* LiMnP<sub>3</sub>O<sub>9</sub> in P2<sub>1</sub>2<sub>1</sub>2<sub>1</sub>: r2SCAN+U (remark: without LO-TO splitting) highest optical phonon frequency at Γ 1289 cm⁻¹
* Tc<sub>2</sub>Ru<sub>5</sub>Ir in Amm2: r2SCAN interband ε<sub>2</sub> averaged over 800–2500 nm 63
* MnTi4(PO4)6 in R-3, (0001) surface, ending in Ti over 3 O: r2SCAN+U filled surface-state position with respect to the VB maximum 1.24 eV, offset of the empty surface band minimum below the bulk CBM 0.29 eV, azimuthally averaged tensile surface stress 2.9 N/m
* Zr<sub>2</sub>Ni<sub>2</sub>Si<sub>3</sub> in C2/m: r2SCAN formation energy per atom -0.7 eV atom⁻¹
* In<sub>3</sub>GaP<sub>4</sub> in P-43m: HSE06 computed lowest direct bandgap 1.64 eV [experiment: In0.75Ga0.25P (P63mc): band gap = 1.6 eV (nanostructure, 10 K, photoluminescence assigned to band-to-band emission)]
* YPd<sub>4</sub>Ga<sub>8</sub> in I4/mmm: r2SCAN reflectance at a wavelength of 450 nm 57 %, reflectance at a wavelength of 550 nm 60 %, reflectance at a wavelength of 633 nm 63 %, reflectance at a wavelength of 650 nm 62 %
* YSiGe in P-6m2, 100% unlike-species pairs, P-6m2 ordering: HSE06 average DOS within approximately ±0.4 eV of the Fermi level 0.464 states/eV per atom
* C<sub>6</sub>H<sub>12</sub>CaO<sub>14</sub>P<sub>2</sub> in P-1: r2SCAN+rVV10 energy above the convex hull 133 meV per atom, E<sub>coh</sub> 4.79 eV atom⁻¹, crystallographic density D<sub>x</sub> 2.02 g/cm3
* Pt<sub>2</sub>Si(100) [I4/mmm] grown on ZrO<sub>2</sub>(111) [P2<sub>1</sub>/c]: r2SCAN+rVV10 shortest nearest-neighbor distance across the interface 1.70 Å, interface dipole 1.11 eV
* ScGeNbO<sub>6</sub> in P4<sub>2</sub>nm: r2SCAN conduction-band Fröhlich electron–phonon coupling constant 2.73, polaron binding energy for electrons 246 meV, polaron effective mass m*<sub>p</sub> (electron) 2.7 m_e, hole Fröhlich coupling constant 2.94, hole-polaron binding energy E<sub>b</sub> 267 meV, hole polaron effective mass 3.6 m_e
* C<sub>4</sub>H<sub>5</sub>NO<sub>3</sub> in P2<sub>1</sub>2<sub>1</sub>2<sub>1</sub>: MS1 computed minimum direct energy gap 4.773 eV
* Cu<sub>4</sub>ZrSe<sub>4</sub> in I-42m: HSE06 computed bandgap 2.5 eV
* Sc<sub>2</sub>Se<sub>3</sub> (010) surface in Fddd: r2SCAN surface ionization potential 5.6 eV
* C<sub>4</sub>H<sub>8</sub>N<sub>3</sub>O<sub>4</sub>P in P1, external pressure of 4.5 GPa: LMBJ directional harmonic mean hole mass ⟨1/m<sub>h</sub>*⟩⁻¹ 4.088 m_e
* TlSbB2O6 in Cc: r2SCAN density of states effective mass for electrons 2.1 m_e, effective density of states for electrons at T = 300 K 7.6e+19 cm^-3, E<sub>CB2</sub> − E<sub>CB1</sub> 1.38 eV, hole effective mass 4.4 m_e, hole density-of-states effective mass 6.7 m_e, effective density of states for holes at T = 300 K 4.3e+20 cm^-3
* RbTmS2 in R-3m: r2SCAN+rVV10 phonon contribution to the Helmholtz free energy (T = 50 K) 30 meV per atom, phonon contribution to the Helmholtz free energy (T = 100 K) 25 meV per atom, phonon contribution to the Helmholtz free energy (T = 200 K) 4 meV per atom, phonon contribution to the Helmholtz free energy (T = 298 K) -27 meV per atom, phonon contribution to the Helmholtz free energy (T = 600 K) -167 meV per atom, phonon contribution to the Helmholtz free energy (T = 1000 K) -412 meV per atom